Calculated properties

Crystal & Space group & observed & Functional & Axial thermal expansivity (1/a)(da/dT) at 300 K [ppm/°C] & Linear thermal expansion coefficient α$_b$ at 300 K [ppm/°C] & Axial thermal expansivity α$_c$ at 300 K [ppm/°C] \\
\hline
Cu$_3$Sn & P6$_3$/mmc & Cu3Sn (Cmcm): linear thermal expansion coefficient = 19 10⁻⁶/K (polycrystal, 293 K, push-rod dilatometry); Cu3Sn (phase not stated): linear thermal expansion coefficient = 18.2 10⁻⁶/K & r²SCAN & 22.0 & 22.0 & 14.2 \\
ordered Hg$_{0.5}$Cd$_{0.5}$Te & P$\bar{4}$m2 & - & r2SCAN+rVV10 & 3.4 & 3.4 & 5.1 \\
Sn3Ge & P-4m2 & - & r²SCAN & 6.9 & 6.9 & 6.4 \\
ordered In$_{0.5}$Ga$_{0.5}$Sb & I$\bar{4}$2d & - & r2SCAN+rVV10 & 6.5 & 6.5 & 5.7 \\
Y$_6$MoO$_{12}$ & R$\bar{3}$ & - & r²SCAN & 9.6 & 9.6 & 7.0 \\
ferroelectric orthorhombic HfO$_2$ & - & HfO2 (phase not stated): linear thermal expansion coefficient = 5.85 10⁻⁶/K, linear thermal expansion coefficient = 5.8 10⁻⁶/K (293 to 1273 K) & r²SCAN & 8.7 & 5.5 & 6.5 \\
Y$_3$Al$_2$ & P4$_2$/mnm & - & r²SCAN & 11.8 & 11.8 & 10.5 \\